DFT results

r2SCAN predicts that HfSnO4 [P2/c] has a cell volume per atom of 12 Å³ per atom. r2SCAN predicts that K2MgH4 [#139] has a cell volume per atom of 16 Å³ per atom. In experiments on it, the volume is 15.82 Å³/atom (diffraction). r2SCAN predicts that Mn2Be [I4/mcm] has a cell volume per atom of 12 Å³ per atom. r2SCAN+D3 predicts that Lu2AgH2 [#139] has a cell volume per atom of 15 Å³ per atom. PBE predicts that Ta2NbCN2 [#156] has a cell volume per atom of 11 Å³ per atom. r2SCAN gives C14 HfAl2 [P63/mmc] a cell volume per atom of 17 Å³ per atom. r2SCAN+rVV10 predicts that TiTe [P4/nmm] has a cell volume per atom of 23 Å³ per atom. As measured, TiTe (P63/mmc) has a volume of 20.34 Å³/atom (diffraction). r2SCAN gives Al2CO (aluminium monoxycarbide) [#166] a cell volume per atom of 12 Å³ per atom. PBEsol gives La13Rh4Sb9Te4 [#146] a cell volume per atom of 30 Å³ per atom. rev-vdW-DF2 predicts that H3SBr [R3m] has a cell volume per atom of 15 Å³ per atom. SevenNet-0 (machine-learned potential) predicts that TaWMoN3 [P3m1] has a cell volume per atom of 11 Å³ per atom. r2SCAN gives BaTi2SnO6 [#160] a cell volume per atom of 13 Å³ per atom.